| Compound | Symmetry | Case | Theory | Remark | Result | experiment |
|---|---|---|---|---|---|---|
| C2PaTh | No. 166 | - | r2SCAN | - | ΔEf -0.51 eV per atom | - |
| CeFe10Si2 | No. 12 | - | r2SCAN | - | total magnetic moment per atom 1.82 μB per atom | - |
| Ca2SnGeO6 | Fm-3m | - | r2SCAN | - | volume per atom 11.6 A^3/atom | - |
| ThPaO2Cl5 | Cmcm | no spin | r2SCAN | - | bulk elastic modulus 44 GPa | - |
| CdMgSe2 | P3m1 | - | PBEsol | - | calculated bandgap energy 1.30 eV | - |
| VZn3 | No. 221 | external pressure of 2 GPa | PET-OMAD-S (machine-learned potential) | without LO-TO splitting | highest phonon wavenumber at q = 0 (without LO–TO splitting) 282 cm^-1 | - |
| AsLuNi | No. 189 | - | a learned potential, quasi-harmonic to first order, on a structure that the potential relaxed and DFT didn't | - | average linear thermal expansion coefficient at 300 K (machine-learning potential) 14.3 10⁻⁶/K; mean αL (ML potential, 300–1000 K) 14.8 10⁻⁶/K; average Grüneisen parameter at 300 K from a machine-learning potential 2.20; thermal pressure coefficient at 300 K from a machine-learning potential 5.28 MPa/K; linear thermal expansion coefficient along the a axis at 300 K from a machine-learning potential 16.6 10⁻⁶/K; b-axis CTE at 300 K (ML potential) 16.6 10⁻⁶/K | - |
| Li3NiF6 | C2/m | - | r²SCAN+U | - | ΔEf -2.65 eV per atom | - |
| BiCaFHg | No. 129 | - | SCAN | - | N(E) within ~0.2 eV of EF 0.186 states/eV per atom | - |
| NTi | - | under uniaxial strain of -1.2% in the [110] direction | PBEsol | - | frequency of the lowest Γ-point optical mode (negative values denote imaginary frequencies) 530.5 cm^-1; λe-ph 0.664; mean free path le of conduction electrons at 300 K 4.455 nm | - |
| GdMgZn | No. 189 | - | PBE | - | modulus of elasticity in shear 23 GPa; Young's modulus 59 GPa | - |
| La2O2Pt | No. 164 | - | HSE06 | - | ΔEf -2.65 eV per atom | - |
| Ba2CsLuS4 | No. 65 | - | r²SCAN, of the electrons alone | - | optical birefringence 0.037; index of refraction (n) 2.147 | - |
| Cl12Cs4FeSb | No. 123 | - | r²SCAN+U+rVV10 | - | mass density 3.54 g/cm3; energy relative to competing phases -31 meV per atom | - |
| OZn | - | under biaxial strain of +2.25% in the (0001) plane | PBE | - | volume per atom 12.7 A^3/atom | unstrained OZn (P63mc): volume 11.90 Å³/atom (293 K, diffraction) |
| Cl2Cu | No. 61 | - | r2SCAN | - | volume per atom 22.3 A^3/atom | Cl2Cu (C2/m): volume 21.92 Å³/atom (diffraction) |